Simulation summary

At the vdW-DF3-opt1 level, MoRu2Al (110) (P4/mmm, #123) (6.3 Å film) (remark: doubtful: it includes the strain energy of another functional's geometry) shows a specific surface energy of 2.7 J m-2.
At the r2SCAN meta-GGA level, Li6Gd2UN6 (P-31m, #162) shows an absolute local spin moment on Gd including SOC of 6.87 μB.
At the r2SCAN meta-GGA level, W7C3 (P6_3, #173) shows a ρ of 17.15 g/cc, a formation energy ΔEcp relative to the most competing phases of 119 meV/atom, a cohesive energy of 7.85 eV/atom and a DOS(EF) of 0.41 per eV per atom.
According to r2SCAN meta-GGA, Rb6Si10O23 (Amm2) has a highest LO frequency of the IR-active modes of 1155 cm-1.
According to r2SCAN+rVV10, amorphous Se-Ge-In (38 at.% Ge and 19 at.% In, balance Se) (remark: a learned potential made the glass) has a harmonic heat capacity at 100 K of 0.215 J/(g K), a harmonic heat capacity at 150 K of 0.254 J/(g K), a harmonic heat capacity at 200 K of 0.271 J/(g K), a harmonic heat capacity at 250 K of 0.281 J/(g K), a harmonic heat capacity at 300 K of 0.286 J/(g K) and a harmonic heat capacity at 400 K of 0.292 J/(g K).
At the r2SCAN meta-GGA level, Y3Se2S (P-3m1, #164) shows an Y 4d orbital occupancy per atom of 2.2, a Se 4p orbital occupancy per atom of 4.6, a centre of gravity of the occupied Se 4p states with respect to the Fermi energy of -5.26 eV, a S 3p orbital occupancy per atom of 4.6 and a centre of gravity of the occupied S 3p states with respect to the Fermi energy of -5.69 eV.
At the r2SCAN+U level, NaSr2UF8 (I4/mmm, #139) shows a U 6d orbital occupancy per atom of 0.9, a VBM-referenced center of mass of the occupied U 6d partial DOS of -7.45 eV, a U 5f orbital occupancy per atom of 3.2, a VBM-referenced center of mass of the occupied U 5f partial DOS of -0.01 eV, a F 2p orbital occupancy per atom of 5.7 and a VBM-referenced center of mass of the occupied F 2p partial DOS of -6.70 eV.
At the HSE06 hybrid DFT level, NaTi5Se8 (C2/m, #12) shows a theoretical electronic band gap of 0.4 eV.
At the r2SCAN meta-GGA level, AgCu2Al (110) (P4mm, #99) (4.3 Å film) shows an E_vac − EF of 4.6 eV.
At the r2SCAN meta-GGA level, Mn3Co3Ga2 (Pmmm) (remark: metallic, and in good metals electrons carry most of the heat) shows a Pugh's ratio B/G of 1.78, a longitudinal acoustic velocity of 4.79 km/s, a sound velocity vT (shear mode) of 2.71 km/s, a Debye velocity of 3.02 km/s, a Debye temperature TD of 384 K and a glass limit of κ_lat of 1.0 W m⁻¹ K⁻¹.
According to r2SCAN meta-GGA, Cu12Zn3Ga (P4/mmm, #123) has an ε′(633 nm) of -13 and an imaginary part of the relative permittivity at 633 nm of 4.0.
At the r2SCAN+rVV10 level, Tl3Ca2PaSe6 (C2/m, #12) shows an energy above hull (E_hull) of 0.0 meV/atom, a cohesive energy of 4.32 eV/atom, a ρ of 6.65 g/cc and a ΔHf (incl. SOC) of -1.413 eV/atom.
At the r2SCAN+rVV10 with HSE06 band edges level, a β-WP2(111)/trigonal SrMg2As2(0001) stack (remark: this method failed a lab check: a barrier's change between two metals on one substrate) shows an electron injection barrier of 1.05 eV and a hole injection barrier of 0.812 eV.
At the r2SCAN meta-GGA level, NiPtAu2 (R3m, #160) shows an average volume per atom of 16 Å3/atom.
At the PET-OMAD-S+D3(BJ) (machine-learned potential) level, C20H19NO4 (P-1, #2) (-1.2% biaxial strain in the (010) plane) shows an average volume per atom of 9 Å3/atom. In the lab, unstrained C20H19NO4 (P-1) shows a volume of 9.79 Å³/atom (173 K, diffraction).
At the r2SCAN+U level, MgNi3Mn2O8 (Imm2) shows a ρ of 5.09 g/cc.
At the HSE06 hybrid DFT level, CaFe4Si6 (I-42m, #121) shows a theoretical direct band gap of 0.24 eV.
At the r2SCAN+rVV10 shifted to the HSE06 gap level, AcOI (P4/nmm) shows a long-wavelength index of refraction of 2.09, an optical permittivity ε_opt of 4.35, a RI at 589 nm of 2.14, a static electronic birefringence of 0.052, a refractive-index anisotropy at 589 nm of 0.056 and a reciprocal dispersive power of 29.
At the derived from a search for surface states (r2SCAN+rVV10) level, MgCdBe2Te4 (Pc, #7) (remark: may differ on a face or cut of like energy) shows a surface band gap as a percentage of the bulk gap at the semi-local level of 94 %.
At the r2SCAN+U shifted to the HSE06 gap level, Ba2WF8 (C2/m) shows a long-wavelength index of refraction of 1.54, an optical permittivity ε_opt of 2.37, a RI at 589 nm of 1.55, a static electronic birefringence of 0.039, a refractive-index anisotropy at 589 nm of 0.044 and a photon energy at which the direct absorption coefficient reaches 1 μm⁻¹ of 5.45 eV.
At the r2SCAN + SOC level, hole carriers in CaCd2Sb2 (P-3m1, #164) (remark: The undoped crystal's own electrons and holes change the coefficient by 10 μV/K or more up to 10¹⁸ per cm³ at 600 K and up to 10¹⁹ at 900 K, and the second set's often at heavier doping and lower temperature too. Those values, of which some even have their sign reversed, hang on the gap, and on giving electrons and holes the same relaxation time. r2SCAN usually makes a gap too narrow. HSE06 gives these bands a gap of 0.56 eV) shows an absolute Seebeck coefficient S(T = 300 K) at doping level N = 1e+18 cm⁻³ of 287 μV K⁻¹, an absolute Seebeck coefficient S(T = 300 K) at doping level N = 1e+19 cm⁻³ of 144 μV K⁻¹ and an absolute Seebeck coefficient S(T = 300 K) at doping level N = 1e+20 cm⁻³ of 85 μV K⁻¹.
According to r2SCAN+rVV10, tetragonal AlInAs2(100) [zincblende (110)] on tetragonal GeO2(110) has a work of separation of 0.75 J m-2, a minimum atom–atom distance between film and substrate of 1.83 Å and an interfacial dipole of -1.53 eV.
At the r2SCAN+rVV10 level, the (100) surface of BaAuScTe3 (P21/m) (ending in Au over Te) shows a surface relaxation Δz of the outer Au atoms (relative to the slab center, outward positive) of -0.77 Å.
At the r2SCAN meta-GGA level, La3Si2O (C2/c) shows a N_5d(EF) of La in states/(eV·La atom) of 0.78, a N_4f(EF) of La in states/(eV·La atom) of 0.082, a N_3p(EF) of Si in states/(eV·Si atom) of 0.18 and a N_2p(EF) of O in states/(eV·O atom) of 0.041.